First-principles data

With DFT (r2SCAN), we obtain for BaMg₂P₂ in I4/mmm, #139 a crystallographic density Dx of 3.41 g/cm3, a formation energy with respect to competing phases of 31 meV/atom and a crystal binding energy relative to isolated atoms of 3.55 eV atom⁻¹.
With r2SCAN+U, we obtain for Fe₂O₅Ti in P1̄, #2 a total magnetic moment per atom of 0.62 Bohr magnetons per atom.
With DFT (PBEsol), we obtain for AlGaPSb in Pmm2, #25 (-1.2% uniaxial deformation along [010]) a lattice constant a of 4.091 Å, a unit cell dimension b of 4.044 Å, a c-axis length of 5.833 Å, a crystallographic density Dx of 4.292 g/cm3, a mean nearest-neighbor separation of 2.454 Å and a smallest first-neighbour distance of antimony of 2.588 Å.
Calculations on PdS₂Se₂Zr in R3̄m, #166 (spin-paired calculation) with r2SCAN+rVV10 yield a crystallographic density Dx of 5.09 g/cm3 and a crystal binding energy relative to isolated atoms of 4.70 eV atom⁻¹.
With r2SCAN+rVV10, we obtain for AsLi₂Na in P3̄m1, #164 an atomic volume of 18.5 Å³ per atom.
With PBE+D3(BJ), we obtain for a two-dimensional crystal of SSeSn in P2₁/m, #11 (2-layer slab) an energy of cleavage of 0.35 J/m^2.
With DFT (r2SCAN), we obtain for Rh2S3 in R-3 an atomic volume of 17.4 Å³ per atom. When Rh2S3 (Pbcn) is measured, the volume is 15.54 Å³/atom (diffraction).
Calculations on Ag₂BaGe₂ in I4/mmm, #139 with DFT (r2SCAN) yield a total magnetic moment per atom of 0.00 Bohr magnetons per atom.
Calculations on fluorite-type LuH2 in Fm-3m (+1.5% biaxial strain in the (001) plane) with vdW-DF-cx yield an electronic density of states near the Fermi level (within about 0.2 eV) of 0.194 states/eV per atom, a ⟨vF⟩ of 7.178 10⁵ m/s, an E_strain of 2.343 meV/atom and a mean in-plane stress (negative in compression) of 2.379 GPa.
Calculations on Li3YBr6 in C2/m with hybrid DFT (HSE06) yield a computed direct band gap of 5.29 eV.
Calculations on Ba₂Li₁₄Pt₃ in R32, #155 with DFT (r2SCAN) yield a crystallographic density Dx of 4.22 g/cm3, a crystal binding energy relative to isolated atoms of 2.53 eV atom⁻¹ and a total DOS at the Fermi energy of 0.33 per eV per atom.
Calculations on B₂Pd₃Y in P6/mmm, #191 with DFT (PBE) yield a crystallographic density Dx of 8.48 g/cm3, a formation energy with respect to competing phases of 236 meV/atom and a crystal binding energy relative to isolated atoms of 5.02 eV atom⁻¹.
Calculations on GaN₂Sc in R3̄m, #166 with r2SCAN+rVV10 yield an electron effective mass of 0.52 m0.
With evGW0, we obtain for K2NaAlF6 in Fm-3m a computed electronic band gap of 12.78 eV.
Calculations on CoGeH₂Y in P6̄m2, #187 with r2SCAN+rVV10 yield a crystallographic density Dx of 6.37 g/cm3, a formation energy with respect to competing phases of 41 meV/atom, a crystal binding energy relative to isolated atoms of 4.17 eV atom⁻¹ and a total DOS at the Fermi energy of 0.45 per eV per atom.
With DFT (PBEsol), we obtain for MgGeP2 in I-42d a lowest optical phonon frequency at Γ (imaginary shown as negative) of 98.64 cm-1, an average lattice thermal conductivity at 300 K of 16.15 W m⁻¹ K⁻¹, a phonon thermal conductivity κph in the plane normal to c at 300 K of 15.71 W m⁻¹ K⁻¹, a lattice thermal conductivity in the c direction at 300 K of 17.03 W m⁻¹ K⁻¹ and a κl,avg (300 K, no isotope scattering) of 16.78 W m⁻¹ K⁻¹.